Calculated properties

Compound	Symmetry	System	Method	Remark	Result	measured
β-Si₃N₄	No. 176	C_N, 2c position, (x, y, z) = (1/3, 2/3, 0.25)	r²SCAN with HSE06 band edges	-	no-phonon line energy for electron trapping by the defect in charge state 0 3.13 eV; reorganization energy for electron capture by the q = 0 defect 0.81 eV; avg. phonon energy (e⁻ capture at q = 0) 92 meV; lower bound on the electron–phonon coupling strength (Huang–Rhys S) for electron capture at defect charge 0 8.9; classical ΔEb for nonradiative electron capture at charge 0 1.65 eV; peak emission energy Eem for electron capture at charge 0 (if radiative) 2.32 eV	-
Be3 N4 W1	No. 31	-	r²SCAN	-	electron effective mass me* along the b direction 1.1 m0; electron mass parallel to the c-axis 1.5 m0; me* along a 2.1 m0	-
Ag2 Cr2 O7	No. 2	-	r²SCAN+SOC	The undoped crystal's own electrons and holes change the coefficient by 10 μV/K or more up to 10¹⁸ per cm³ at 900 K, and the second set's often at heavier doping and lower temperature too. Those values hang on the gap, and on giving electrons and holes the same relaxation time. r2SCAN usually makes a gap too narrow. HSE06 gives these bands a gap of 2.42 eV	intrinsic charge-carrier density (ni, 900 K) 2.4e+17 per cm³	-
C₁₇H₁₄ClNO₅	No. 2	-	HSE	-	calculated bandgap 3.21 eV	-
Y5MgZn4	P4/mmm	(100) surface, ending in MgZn4 over 5 Y	r²SCAN	-	work function Φ 4.04 eV	-
fcc Al(110)/rhombohedral SrCN₂(01-12) interface	-	-	r²SCAN+rVV10	this method failed a lab check: work of separation	separation work 0.900 J m⁻²	-
Sc2Ti2O7	C2/m	-	r²SCAN	-	ΔE_hull 10 meV per atom; cohesive energy (E_coh) 6.95 eV atom⁻¹; crystallographic density Dx 3.43 g/cm3	-
Cl6 Pu1 V1	No. 12	-	r²SCAN+U+rVV10	-	μ_Pu 4.45 μ_B; μ_V 2.01 μ_B	-
Ba1 Ra1 Se2	No. 59	(2,2) superlattice	r²SCAN	doubtful	effective mass of electrons 0.43 m0	-
Br3 Cl4 Pb2 Rb3	No. 44	-	r²SCAN+rVV10	-	atomic volume 37.1 A^3/atom	-
CuCrS2	R3m	-	PBE0	-	calculated bandgap 2.39 eV	CuCrS2 (R3m): band gap 0.83 eV (nanostructure, UV-vis-NIR absorption)
C3 Lu2 N6	No. 155	-	r²SCAN+SOC	-	magnitude of the valence-band spin splitting 6 meV; conduction band spin-splitting energy 39 meV	-
Cu1 Hf1 In1 S4	No. 74	(001) surface, slab: large	the study of adsorption in HSE06+D4 (starting from r²SCAN+rVV10's structures)	-	energy of adsorption of CO from the D4-corrected HSE06 hybrid functional -1.35 eV	-
Br4 Fe1 Li1	No. 82	-	r²SCAN+U+rVV10	-	mean atomic spin moment of iron including its induced spin density 5 μ_B	-
PtAl2 on CdSe(0001)	-	-	r²SCAN	-	interfacial energy γ 0.26 J m⁻²	-
Bi3O2Se3	I4/mmm	-	r²SCAN+rVV10	-	density-of-states mass of conduction electrons 1.0 m0; effective density of states for electrons at T = 300 K 2.6e+19 per cm³; energy separation to the next conduction band 0.02 eV; effective mass of a hole (m*h) 1.1 m0; mh* (DOS) 2.2 m0; Nv at 300 K 8.1e+19 per cm³	-
Al1 F5 Fe1	No. 71	-	r²SCAN+U	-	ΔE_hull 16 meV per atom; crystallographic density Dx 3.57 g/cm3	-
F6 Li2 Pd1	No. 136	-	r²SCAN shifted to the HSE06 gap	-	refractive index perpendicular to the c axis at 589 nm 1.72; refractive index at 589 nm for light polarized along c 1.81	-
Pm-3m LaZn(111) on R-3m KPrTe2(0001)	-	-	r²SCAN+rVV10 with HSE06 band edges	this method failed a lab check: a barrier's change between two metals on one substrate; 4f levels left out	electron Schottky barrier 0.20 eV; hole Schottky barrier 1.40 eV	-
Nb1 Ni6 Te2	No. 107	-	r²SCAN	-	DOS at EF with SOC 0.54 per eV per atom	-
CaLuCuSe3	Cmcm	-	r²SCAN	-	Lu 5d orbital occupancy per atom 2.0; Lu 4f orbital occupancy per atom 14; DOS-weighted average of E − E_VBM over occupied Lu 4f states -5.01 eV; Cu 3d orbital occupancy per atom 9.8; DOS-weighted average of E − E_VBM over occupied Cu 3d states -2.09 eV; Se 4p orbital occupancy per atom 4.9	-
As2 Ge1 Mg1	No. 122	valence-band holes	PBEsol on HSE06 bands+SOC	-	maximum phonon energy 39 meV	-
paraelectric SbSI	-	-	r²SCAN+rVV10	-	ratio of bulk modulus to shear modulus 1.77; longitudinal speed of sound 2.70 km/s; sound velocity vT (shear mode) 1.54 km/s; average acoustic velocity 1.71 km/s; TD 163 K; minimal lattice thermal conductivity (k_min) 0.33 W m⁻¹ K⁻¹	-
NbOIBr2	C2	-	r²SCAN+rVV10	-	compression modulus 18 GPa	-